When LiCaBO3 (Pbca, 48 atoms per cell, diffraction) is measured, the volume of the conventional unit cell is 494.5 Å³, or 10.30 Å³ per atom. When La2P3H3O9 (Pnma, Z = 4, 295 K, diffraction) is measured, the volume of the conventional unit cell is 854.7 Å³, or 12.57 Å³ per atom. Researchers measured Li2PbSiS4 (tetragonal, I-42m, Z = 2) and found that its volume of the conventional unit cell is 322.9 Å³, or 20.18 Å³ per atom. When Pd2ZrAl (L2_1, Fm-3m, Z = 4, polycrystal, powder XRD Rietveld) is measured, the volume of the conventional unit cell is 260.9 Å³, or 16.31 Å³ per atom. Researchers measured ZrH12C4S2Cl4 (Cc, 92 atoms per cell, 120 K, diffraction) and found that its volume of the conventional unit cell is 1327 Å³, or 14.42 Å³ per atom. When Tb2Al3Si2 (C2/m, 14 atoms per cell, diffraction) is measured, the volume of the conventional unit cell is 267.7 Å³, or 19.12 Å³ per atom. When BaFe2Se3 (Pnma, 24 atoms per cell, 300 K, neutron powder diffraction) is measured, the volume of the conventional unit cell is 594.6 Å³, or 24.77 Å³ per atom. Researchers measured Mn6Ni16P7 (Fm-3m, Z = 4, diffraction) and found that its volume of the conventional unit cell is 1342 Å³, or 11.57 Å³ per atom. Researchers measured Y2CF2 (P-3m1, 5 atoms per cell, 300 K, powder XRD) and found that its volume of the conventional unit cell is 73.25 Å³, or 14.65 Å³ per atom. When C16H23N3O5 (P1, 47 atoms per cell, 120 K, diffraction) is measured, the volume of the conventional unit cell is 417.4 Å³, or 8.88 Å³ per atom. Researchers measured Cs2TlBiF6 (Fm-3m, 40 atoms per cell, diffraction) and found that its volume of the conventional unit cell is 920.3 Å³, or 23.01 Å³ per atom. Researchers measured LiGaSi2O6 (C2/c, 40 atoms per cell, 303 K, diffraction) and found that its volume of the conventional unit cell is 404.9 Å³, or 10.12 Å³ per atom. When H4C3N (P21/c, 32 atoms per cell, 296 K, diffraction) is measured, the volume of the conventional unit cell is 294.6 Å³, or 9.21 Å³ per atom. When CuCrO2 (mcconnellite, delafossite type, R-3m, hexagonal axes, 12 atoms per cell) is measured, the volume of the conventional unit cell is 132.2 Å³, or 11.02 Å³ per atom. When BaCu2As2O8 (P21/c, Z = 2, diffraction) is measured, the volume of the conventional unit cell is 360.9 Å³, or 13.88 Å³ per atom.